DFT results

* InN [F-43m], interstitial In, in equilibrium with the phases into which the crystal would decompose: r2SCAN with HSE06 band edges (remark: further charges may be stable) formation energy (E_F = E_g/2) 1.94 eV
* Ba₂In₃Sn₂ [C2/m], Sn-119 Moessbauer spectrometry: r2SCAN isomeric shift of Sn referred to CaSnO₃ or SnO₂ 2.24 mm/s, Sn Mössbauer ΔE_Q 0.81 mm/s, zz component of the Sn electric-field-gradient tensor in its principal axis system -9.55 ×10²¹ V/m², Sn-site field-gradient asymmetry parameter 0.40
* SrSc2O4 [Pnma], Fe on Sc's site, site 4c at 0.07 0.25 0.39, in the growth that favours it most: r2SCAN with HSE06 band edges (remark: further charges may be stable) formation energy in the 0 charge state with the Fermi level at the valence band maximum 0.64 eV, formation energy in the -1 charge state with the Fermi level at the valence band maximum 3.92 eV, formation energy in the -2 charge state with the Fermi level at the valence band maximum 9.10 eV, formation energy in the -3 charge state with the Fermi level at the valence band maximum 14.81 eV
* Cu2TeS [R3m]: r2SCAN resistivity × MFP, worst axis 13.1 ×10⁻¹⁶ Ω m²
* (001)-oriented rocksalt NpSe surface, 11.4 Å film: PBEsol electronic density of states near the Fermi level (within about 0.2 eV) 3.817 states/eV per atom, spin polarization near E_F 88.13 %, largest on-site spin moment 3.710 μB
* BaAu₃Si [R3], neutral silicon vacancy, 35-atom cell: PBEsol average outward displacement of the defect's nearest neighbors -0.267 Å, maximum host-atom displacement Δr_max 0.381 Å
* Ba₄Mn₃O₁₀ [Cmce], temperature: 300: Boltzmann equation in r2SCAN+U mean fractional phonon linewidth ⟨Γ/ω⟩ at T = 300 K from r²SCAN+U 1.8 %, off-diagonal share of the phonon thermal conductivity at 300 K in an r2SCAN+U BTE calculation 12.50 %
* PaHBrCl [R3m]: HSE06 calculated smallest direct band-gap energy E_g,dir 0.18 eV
* Cs₂BaThSe₄ [P2/m]: r2SCAN+rVV10 shifted to the HSE06 gap calculated optical absorption onset relative to E_g 0.58 eV, photon energy hν at the 10 per micron onset of direct absorption 3.44 eV, direct contribution to the absorption coefficient at 589 nm 0.00 per μm, ideal PCE at 0.5 μm absorber thickness (direct transitions only) 3.7 %
* Pb₅Te₃SSe [Cm]: HSE06 calculated E_g 1.15 eV
* C8H7F3O [P212121]: r2SCAN+rVV10 conduction-band effective mass 2.80 m_0
* HgCd₂O₃ [R3̄m]: ensemble Monte Carlo (on r2SCAN's valleys corrected by HSE06) (remark: with imaginary phonons left out, with the atoms held under strain) electron ⟨v⟩ over the first 50 nm travelled at F = 100 kV/cm and T = 600 K 1.10 10⁷ cm/s, electron drift velocity at 100 kV/cm and 600 K 1.26 10⁷ cm/s
* Mg₂ZnBi₂ [Ibam]: r2SCAN+rVV10 (remark: metallic, and in good metals electrons carry most of the heat) K/G 2.50, longitudinal sound velocity 3.12 km s⁻¹, transverse sound velocity 1.59 km s⁻¹, v_m 1.79 km s⁻¹, Debye temperature 182 K, κ_min 0.41 W/mK
* cubic CaZrO3 [Pm-3m]: vdW-DF3-opt2 a 4.111 Å; vs measured: a = 4.02 Å (diffraction)
* Ba₃CrZr₂O₉ [C2/m]: r2SCAN+U critical temperature for antiferromagnetic order 17 K, T_MFA 29 K, Curie–Weiss θ -29 K, bandwidth of the spin-wave dispersion 7.8 meV, spin-wave velocity along the fastest direction 5.5 km s⁻¹, smallest spin wave velocity 1.1 km s⁻¹
* PdCu₄Zn₁₅ [P4/mmm]: r2SCAN ⟨V_Bader⟩(Pd) 17.5 Å³, ⟨V_Bader⟩(Cu) 13.2 Å³, ⟨V_Bader⟩(Zn) 13.0 Å³
* Cs2RbTaPo4 [I-42m]: r2SCAN+rVV10 nearest-neighbour Ta–Po distance 2.71 Å, nearest-neighbour Rb–Po distance 3.62 Å, nearest-neighbour Cs–Po distance 3.77 Å
* Hf₈N₈Te₉ [R3̄m]: r2SCAN elastic shear modulus 25 GPa, Young's modulus (Y) 69 GPa
* Mg₂SSe [R3̄m], -1% biaxial strain in the (0001) plane: PBEsol lowest zone-center optical phonon frequency (negative if imaginary) 140.2 cm-1, lattice thermal conductivity (κ_xx + κ_yy + κ_zz)/3 at 300 K 6.442 W/mK, phonon thermal conductivity perpendicular to the c-axis at 300 K 6.350 W/mK, c-axis component of the lattice thermal conductivity tensor at 300 K 6.626 W/mK, direction-averaged lattice contribution to the thermal conductivity at 300 K with every element isotopically pure 6.657 W/mK
* In3AlAs4 [P-43m]: r2SCAN+rVV10 indium phonon band centre 123 cm-1, aluminum phonon band centre 288 cm-1, arsenic phonon band centre 174 cm-1
* Rb₃Ta(O₂)₄ [I4̄2m]: r2SCAN enthalpy of formation -1.56 eV/atom
* HgBeTe₂ [I4̄2d]: HSE06+D3 calculated E_g 1.89 eV
* TiMnRuAl [F4̄3m]: r2SCAN d ln M/d ln V 1.95, inverse volume compressibility 139 GPa
* LaYCu2 [Fm-3m]: PET-OMat-S (machine-learned potential) modulus of rigidity (Hill average) 21.53 GPa, modulus of elasticity (Hill average) 57.73 GPa, elastic stiffness constant C11 91.00 GPa, elastic stiffness constant C12 45.19 GPa, elastic stiffness constant C44 20.65 GPa, VRH Poisson's ratio 0.341
* LaPO [Cmcm]: r2SCAN abs. cross section per particle volume (small sphere in water, 400–700 nm) 11 μm²/μm³, abs. cross section per particle volume (small sphere in water, 700–1350 nm) 2.7 μm²/μm³
* SrAuAl6 [P4/mmm]: r2SCAN ħω_p (intraband, unscreened) 4.37 eV, lowest principal unscreened plasma frequency 3.96 eV, lowest bulk plasmon energy 13.14 eV, opaque-surface solar absorptance α_sol 42 %, visible light transmission (VLT) through a 10 nm film 16 %, spectral width of the indefinite-permittivity range 0.00 eV
* Ca4SbSe2Cl [I4/mmm], on the lattice of Ca4AsSe2Cl: PBEsol bulk modulus 54 GPa
* SrNb₄O₆ [P4/mmm]: r2SCAN bulk modulus 203 GPa
* Cu₈Zn [I4/mmm]: r2SCAN ε_2^inter(3 eV) 6.2, ε_2^inter(5 eV) 7.3
* CaMn2Co5 [P4/nmm]: r2SCAN (remark: the magnetic order is undecided) magnetic moment 1.86 μB/atom
* Sr₂ZnO₂IBr [I4mm]: r2SCAN+rVV10 exfoliation energy (E_exf) 18.4 meV Å⁻², exfoliation energy 44 meV/atom, vacuum level difference between the two sides of the monolayer 0.38 eV
* bilayer Ruddlesden–Popper La₃Ni₂O₇ [Cmcm]: r2SCAN+U La 5d contribution to N(E_F) in states per eV per La atom 0.009, La 4f contribution to N(E_F) in states per eV per La atom 0.006, Ni 3d contribution to N(E_F) in states per eV per Ni atom 0.21, O 2p contribution to N(E_F) in states per eV per O atom 0.14